Calculated properties

When SrTiO3 (Pm-3m) is measured, the volume is 11.91 Å³/atom (diffraction). cubic perovskite strontium titanium oxide was studied in DFT (r2SCAN), where its average volume per atom equals 11.9 Å³ per atom.